Simulation summary

With DFT-r2SCAN, we obtain for CuInGa₅ (P4/mmm, tetragonal) an EFG tensor eigenvalue V_zz for Cu of -0.12 ×10²¹ V/m², an asymmetry parameter of the electric field gradient at Cu of 0.00, a magnitude of C_Q(Cu) of 0.631 MHz, a position of the highest-frequency peak in the copper NQR spectrum of 0.316 MHz, an EFG tensor eigenvalue V_zz for In of 6.80 ×10²¹ V/m² and an asymmetry parameter of the electric field gradient at In of 0.00.
With r²SCAN+rVV10 with HSE06 band edges, we obtain for Vac_In in ordered In₀.₅Al₀.₅Sb (I4̄2d, tetragonal) a N_unpaired (q = -2) of 1 and a N_unpaired (q = -3) of 0.00.
Calculations on BaSr2AgCdS3F3 (P-4m2) with G0W0 from r²SCAN (with r²SCAN's spin-orbit coupling added) yield a calculated lowest direct energy gap at the G0W0 level including spin–orbit interaction of 2.86 eV and a calculated ΔE_g (direct minus fundamental, SOC-corrected G0W0) of 0.00 eV.
Calculations on rock salt LaS with B3LYP yield a cell parameter a of 5.949 Å. Experimentally, LaS (Fm-3m) has a = 5.855 Å.
Calculations on MgVO₃ (R3c, rhombohedral) with DFT-r2SCAN yield a volume per atom of 9.8 Å³/atom. When MgVO3 (Cmmm) is measured, the volume is 13.88 Å³/atom (diffraction).
Calculations on MnIrSi (P-62m) with DFT-r2SCAN yield a ΔE_f of -0.68 eV/atom.
With DFT-r2SCAN, we obtain for the 99Ru Mössbauer spectrum of La₆Ru₃Te (P2₁/m, monoclinic) a mean IS (vs. metallic Ru) of 0.38 mm/s.
Calculations on PdPt₅Bi (P4/mmm, tetragonal) with DFT-r2SCAN yield an imaginary part of the interband dielectric function at 0.5 eV of 148, an imaginary part of the interband dielectric function at 0.75 eV of 73, an imaginary part of the interband dielectric function at 1 eV of 49, an imaginary part of the interband dielectric function at 1.25 eV of 44, an imaginary part of the interband dielectric function at 1.5 eV of 31 and an imaginary part of the interband dielectric function at 2 eV of 23.
With DFT-r2SCAN, we obtain for Sr₂YCu₂GaO₇ (Ima2, orthorhombic) an Y 4d electron count per atom (filled states) of 1.2, a normalized first moment of the occupied Y 4d projected density of states about the VBM of -3.93 eV, a Cu 3d electron count per atom (filled states) of 9.2, a normalized first moment of the occupied Cu 3d projected density of states about the VBM of -2.71 eV, a Ga 4s electron count per atom (filled states) of 0.5 and a normalized first moment of the occupied Ga 4s projected density of states about the VBM of -6.04 eV.
With r²SCAN+SOC, we obtain for holes in CaTiSi₂O₇ (C2, monoclinic) a peak τ-scaled power factor σS²/τ at room temperature of 9.7 ×10¹⁰ W/(m K² s), a peak τ-scaled power factor σS²/τ at 600 K of 18 ×10¹⁰ W/(m K² s) and a peak τ-scaled power factor σS²/τ at 900 K of 20 ×10¹⁰ W/(m K² s).
Calculations on CaPb₂Te₃ (Immm, orthorhombic) (-1% uniaxial strain parallel to [010]) with BLYP yield a conduction-band effective mass of 0.17 m_e.
Calculations on CsY(SeO₃)Cl₂ (P2₁/c, monoclinic) with r²SCAN+rVV10 yield a C46 of -3.1 GPa.
With DFT-r2SCAN, we obtain for ordered Mg₀.₅Cd₀.₅Se (R3m, rhombohedral) a conduction band edge slope dE_c/dT at room temperature with fixed lattice parameters of -0.24 meV/K, a CBM ZPR (fixed lattice) of -32 meV and a conduction band edge shift at room temperature (fixed lattice) of -91 meV.
With r²SCAN+U, we obtain for Ba₂LuNpO₆ (Fm3̄m, cubic) a Ba 5p electron count per atom (filled states) of 5.9, a normalized first moment of the occupied Ba 5p projected density of states about the VBM of -12.68 eV, a Lu 5d electron count per atom (filled states) of 1.3, a normalized first moment of the occupied Lu 5d projected density of states about the VBM of -3.82 eV, a Lu 4f electron count per atom (filled states) of 14 and a normalized first moment of the occupied Lu 4f projected density of states about the VBM of -2.75 eV.
With r²SCAN+rVV10 shifted to the HSE06 gap, we obtain for GeI₂ (R3̄m, rhombohedral) a RI (long-wavelength limit) of 2.77, an optical permittivity ε_opt of 7.65, a refractive index at 589 nm of 3.08, a long-wavelength Δn of 0.136, a birefringence value (Δn) at λ = 589 nm of 0.221 and a direct absorption onset at α = 1 μm⁻¹ of 2.81 eV.
With DFT-r2SCAN, we obtain for Ag₂Ta₃TeS₆ (Amm2, orthorhombic) a ΔE_f of -0.93 eV/atom.